## Li2PbTeO6 (Pnn2)
r²SCAN results
E_above_hull: 0.0 meV/atom
cohesive energy E_c: 4.00 eV/atom
ρ_calc: 6.39 g/cm^3
ΔE_f with SOC: -1.437 eV/atom

## KIn(CO3)2 (R-3), absolute temperature 300 K
r²SCAN results
median v_g (heat carriers, lowest-κ direction): 1.4 km/s
median relaxation time τ of the heat carriers in the most thermally resistive direction: 7.6 ps

## Mg13Al14 (Im-3m)
r²SCAN results
ρ_calc: 2.24 g/cm^3

## LaC6N9 (Cmcm)
HSE06 results
calculated energy band gap: 5.02 eV

## TiO2 glass, Co interstitial, arithmetic mean over sites
HSE06 results
remark: this method missed its lab check; a learned potential made the glass
vertical CTL (+1 → +2) vs. VBM: 2.53 eV
energy separation from the vertical +1 → +2 level up to the conduction band edge: 1.69 eV

## monoclinic As2Se3, P-on-Se substitution, 4e (0.13, 0.62, 0.6)
r2SCAN+rVV10 with HSE06 band edges results
remark: further charges may be stable
zero-phonon line (ZPL) for electron capture at q = 0: 1.21 eV
relaxation energy for electron capture in charge state 0: 0.57 eV
mean energy of the phonons coupled to electron capture by a center of charge 0: 10 meV
lower limit on the Huang–Rhys factor for electron capture by a center of charge 0: 55.1
classical activation energy for non-radiative electron capture by a centre of charge 0: 0.18 eV
PL peak position for radiative electron capture by the 0 charge state: 0.64 eV

## NiZn6 (Cmcm)
r²SCAN results
bulk elastic modulus: 100 GPa

## MoNi2Rh6 (C2/m)
r²SCAN results
ρλ along the worst axis: 10.2 ×10⁻¹⁶ Ω m²
transport spin polarization P_t: -8 %

## BaSrMgP2 (Cmc21)
r2SCAN+SOC results
thermoelectric power of the undoped crystal parallel to the a axis at 900 K: -499 μV K⁻¹
thermopower S (undoped, b direction, 900 K): -247 μV K⁻¹
thermoelectric power of the undoped crystal parallel to the c axis at 900 K: 3 μV K⁻¹

## MoRh3/diamond(111) interface
r2SCAN with HSE06 band edges results
remark: this method failed its lab check
n-type Schottky barrier: 3.77 eV
p-type Schottky barrier: 1.53 eV

## Ba4NbAs4 (P42/nmc)
r2SCAN+rVV10 results
density of states at the Fermi level: 0.39 per eV per atom

## Sr3LaCo2O8 (Cm)
r2SCAN+U results
per-atom electron population of the occupied La(5d) states: 1.2
lanthanum 5d band centre (filled states only, valence band top at zero): -2.59 eV
per-atom electron population of the occupied La(4f) states: 0.2
lanthanum 4f band centre (filled states only, valence band top at zero): -1.80 eV
per-atom electron population of the occupied Co(3d) states: 6.8
cobalt 3d band centre (filled states only, valence band top at zero): -4.42 eV

## CaLaCrTaO6 (Pc)
r2SCAN+U results
Θ_CW: -35 K

## CsCrSnSe4 (Pm)
r2SCAN+rVV10 results
size of the Cr NMR quadrupolar coupling C_Q: 1.78 MHz
highest pure quadrupole resonance frequency of chromium: 1.00 MHz
principal EFG component V_zz at the Sn site: -2.49 ×10²¹ V/m²
electric field gradient asymmetry η at the tin nucleus: 0.02

## PbTiO3 (C2/c), N-on-O substitution, Wyckoff position 8f (0.1, 0.44, 0.92), at the chemical potential limit most favorable to the defect
r2SCAN with HSE06 band edges results
defect formation energy of the +3 charge state for E_F at the valence band edge: 0.24 eV
defect formation energy of the +2 charge state for E_F at the valence band edge: 1.21 eV
defect formation energy of the 0 charge state for E_F at the valence band edge: 3.69 eV
defect formation energy of the -1 charge state for E_F at the valence band edge: 4.58 eV

## HgZn2Se3 (Cc), holes
HSE06+SOC results
absolute Seebeck coefficient S(T = 600 K) at doping level N = 1e+18 cm⁻³: 595 μV K⁻¹
absolute Seebeck coefficient S(T = 600 K) at doping level N = 1e+19 cm⁻³: 398 μV K⁻¹
absolute Seebeck coefficient S(T = 600 K) at doping level N = 1e+20 cm⁻³: 213 μV K⁻¹
absolute Seebeck coefficient S(T = 600 K) at doping level N = 1e+21 cm⁻³: 83 μV K⁻¹

## Mg21.1Si19.4Ti2.6O40.4N16.5 glass
a learned potential results
volumetric mass density: 2.849 g/cm^3
atomic density: 83.299 atoms/nm³
average cation coordination number: 4.460

## Ca3AlSb3 (Pnma)
r²SCAN results
bulk elastic modulus: 41 GPa
experimental value: bulk modulus 39.1 GPa (polycrystal, 300 K, ultrasonic sound velocities)

## Na2PbRhF8 (P2/m)
HSE06 results
largest sphere-integrated Rh moment magnitude: 0.61 Bohr magnetons

## Yb2ScInO (P4/mmm)
r²SCAN results
remark: without LO-TO splitting
highest Γ-point phonon frequency: 355 cm^-1

## ordered W0.25Mo0.75 (Cmcm)
r²SCAN results
single-crystal elastic constant C44: 171 GPa
single-crystal elastic constant C55: 117 GPa
single-crystal elastic constant C66: 119 GPa

## HfSiO4 (I41/amd), P on Si's site next to P on Si's site
HSE06 results
remark: some electrons of P_Si–P_Si(-4) may be the host's own; P_Si–P_Si(-4) may not be converged; some electrons of P_Si–P_Si(-6) may be the host's own; P_Si–P_Si(-6) may not be converged; the host may rearrange around P_Si–P_Si(-6)
transition level (4-/6-) above E_v: 6.81 eV
transition level (4-/6-) below E_c: 0.43 eV

## SrBi2O4 (C2/m), F-on-O substitution, on the 4i (0.33, 0, 0.58) site
r2SCAN+rVV10 with HSE06 band edges results
zero-phonon line for hole capture in charge state -1: 3.04 eV
Franck–Condon shift for hole capture at charge -1: 0.64 eV
mean energy of the phonons coupled to hole capture by a centre of charge -1: 38 meV
lower bound to the Huang-Rhys S factor for hole capture at a centre in charge state -1: 16.8
classical activation energy for non-radiative capture of a hole by the defect with charge -1: 2.27 eV
emission maximum assuming radiative hole capture by a center of charge -1: 2.40 eV

## ScPd2Cu (P4/mmm)
r²SCAN results
shear modulus μ: 56.9 GPa
Young's modulus E: 152 GPa
Poisson's coefficient ν: 0.33
ρ_calc: 8.92 g/cm^3
bulk modulus under hydrostatic loading: 151 GPa
A_U: 0.33

## Ba2Cu(AsO4)2 (C2/m)
r2SCAN+U results
size of the Cu NMR quadrupolar coupling C_Q: 46.1 MHz
highest pure quadrupole resonance frequency of copper: 23.1 MHz
principal EFG component V_zz at the As site: 4.69 ×10²¹ V/m²
electric field gradient asymmetry η at the arsenic nucleus: 0.84
size of the As NMR quadrupolar coupling C_Q: 35.3 MHz
highest pure quadrupole resonance frequency of arsenic: 19.6 MHz

## PbSiO3 (P2/c)
optB86b-vdW results
heat of formation: -2.28 eV/atom
experimental value: formation enthalpy -273.83 kcal/mol (alamosite)

## YScO3 (Pnma), free holes
HSE06+SOC results
maximum power factor per unit relaxation time (PF/τ) at 300 K: 7.7 ×10¹⁰ W/(m K² s)
maximum power factor per unit relaxation time (PF/τ) at 600 K: 23 ×10¹⁰ W/(m K² s)
maximum power factor per unit relaxation time (PF/τ) at 900 K: 32 ×10¹⁰ W/(m K² s)

## K4Er3TmTe8 (R-3m)
HSE06 results
remark: 4f levels left out
calculated band gap with SOC: 1.64 eV

## Zr5TiCo6 (C2/m)
r²SCAN results
nearest-neighbour bond length d(Ti–Co): 2.51 Å
nearest-neighbour bond length d(Zr–Co): 2.56 Å

## Fm-3m CaF2(110) on Ia-3 Ho2O3(110)
r2SCAN+rVV10 with HSE06 band edges results
remark: 4f levels left out
valence band lineup (CaF2 measured from Ho2O3): -2.94 eV
conduction band lineup (CaF2 measured from Ho2O3): 1.01 eV

## NiAg2CuO4 (P2/m), under biaxial strain of -1% in the (001) plane
PBEsol+DMFT results
maximum dynamically screened moment of a d shell in the paramagnetic state: 1.757 Bohr magnetons
max. instantaneous d moment: 1.821 Bohr magnetons

## MnCrF5 (C2/c)
r2SCAN+U results
calculated minimum direct energy gap: 2.44 eV